Q: What does PBEsol give for hexagonal ScAuGe (P6_3mc, hexagonal) ((0001) plane strained biaxially by +0.5%) (remark: doubtful)?
A: The electronic density of states near the Fermi level (within about 0.2 eV) is 0.186 states/eV per atom.

In the lab, BN (hexagonal, P63/mmc) shows a formation enthalpy of -253.9 kJ/mol (298 K).
Task: estimate the r2SCAN+rVV10 result for orthorhombic BN (Fmm2, orthorhombic) (remark: doubtful: it includes the strain energy of another functional's geometry).
Answer: formation energy -1.45 eV/atom

Task: estimate the r2SCAN+rVV10 result for orthorhombic PbLu2O4 (Cmcm, orthorhombic).
Answer: D_calc 10.30 g/cm^3, energy relative to competing phases 107 meV atom⁻¹ and atomization energy per atom 6.44 eV/atom

Q: What does revPBE+SOC give for TiNbTaAl5 (P4/mmm)?
A: The calculated E_g is 0.00 eV.

Q: What does phonons alone in PBEsol, at 300 K give for orthorhombic Mg4HgIn (Amm2, orthorhombic)?
A: The electron λ_mfp(300 K) is 12.7 nm.

Q: What does HSEsol give for tetragonal ZnInGaSe4 (I-4, tetragonal)?
A: The calculated smallest direct gap is 2.20 eV, the D_calc is 5.32 g/cm^3 and the energy relative to competing phases is 1 meV atom⁻¹.

Task: estimate the r2SCAN+U result for rhombohedral NaFeO3 (R-3, rhombohedral).
Answer: net spin moment 0.00 μB/atom

Q: What does r2SCAN+U give for monoclinic Li5V3O8 (C2/m, monoclinic)?
A: The maximum local magnetic moment is 1.33 μ_B, the μ_0M is 0.00 T and the ferromagnetic stabilization energy relative to the lowest competing magnetic order is -16 meV per magnetic atom.

Task: estimate the PET-OMat result for tetragonal SrIrSi3 (I4mm, tetragonal).
Answer: MLIP-predicted thermal pressure coefficient αK_T at room temperature 2.72 MPa/K

Q: What does PBEsol give for γ-Y2Si2O7(0 1 0) surface (d_slab = 5.4 Å)?
A: The nearest-neighbor distance averaged over all atoms is 1.738 Å, the geometric slab thickness excluding atomic radii is 4.204 Å and the shortest nearest-neighbor distance is 1.629 Å.

Q: What does r²SCAN give for orthorhombic LiCaH3 (Pnma, orthorhombic)?
A: The D_calc is 1.61 g/cm^3, the energy relative to competing phases is 18 meV atom⁻¹ and the atomization energy per atom is 2.71 eV/atom.

Q: What does r²SCAN give for Co2NiAl4 (P4/mmm)?
A: The D_calc is 5.22 g/cm^3, the atomization energy per atom is 4.55 eV/atom and the N(E_F) is 0.397 per eV per atom.

Task: estimate the PBE result for tetragonal GaAl2P2As (I-4m2, tetragonal).
Answer: transverse acoustic velocity v_T in polycrystalline form 3.693 km/s and Debye temperature Θ_D from the average sound velocity 436.3 K

Task: estimate the r2SCAN+U result for tetragonal Ni2Mn2FeF10 (P4_2/mnm, tetragonal).
Answer: calculated smallest direct gap 2.95 eV

Experiment gives CoSi2 (Fm-3m) at ambient pressure a melting point of 1599 K.
Task: estimate the r²SCAN result for CaF2-type CoSi2 (pressurized to 2 GPa).
Answer: electronic density of states near the Fermi level (within about 0.2 eV) 0.318 states/eV per atom, average v_F 7.927 10⁵ m/s and melting temperature 1911 K

Task: estimate the PBEsol result for trigonal Hf3TiSn2B4 (P3m1, trigonal).
Answer: net spin moment 0.00 μB/atom

Q: What does DD-r2SCANH with spin-orbit coupling give for alpha-AlAsO4?
A: The calculated E_g is 8.83 eV.

Task: estimate the optB86b-vdW result for MgPdSi2S6 (C2/m).
Answer: D_calc 2.95 g/cm^3 and energy relative to competing phases 69 meV atom⁻¹

Q: What does PBEsol give for Zr4Al2CN (P-3m1) (on the lattice of Ti4Al2CN)?
A: The electronic density of states near the Fermi level (within about 0.2 eV) is 0.490 states/eV per atom.

Task: estimate the PBEsol result for rhombohedral La2ON (R-3m, rhombohedral).
Answer: electron-phonon resistivity at room temperature along the direction of highest conductivity 16.54 μΩ cm, maximum-to-minimum directional resistivity ratio 1.02, electron-phonon resistivity at 77 K in the Ziman approximation 1.58 μΩ cm, temperature coefficient of resistivity (TCR) due to electron-phonon scattering at room temperature 0.41 % per K, τ_Drude(300 K) 10.5 fs and DFT-PBEsol intraband plasma frequency 5.28 eV

Task: estimate the HSE06 result for trigonal Cs2TlI3 (P-3m1, trigonal).
Answer: calculated E_g 3.84 eV

Task: estimate the LDA result for cubic TaW3 (Pm-3m, cubic) (using the TaCo3 cell parameters).
Answer: electronic density of states near the Fermi level (within about 0.2 eV) 0.980 states/eV per atom and average v_F 4.922 10⁵ m/s

Task: estimate the PBE result for cubic Li8TeO3 (Pm-3m, cubic).
Answer: highest zone-center phonon frequency of the computed cell 703.0 1/cm

Q: What does PBEsol, with the gap widened to HSE06's give for hexagonal GaSe (P-6m2, hexagonal) (carriers: electrons)?
A: The electronic dielectric constant with a scissor shift to the HSE06 band gap is 6.6 and the static dielectric constant with the band gap corrected to the HSE06 value is 8.7.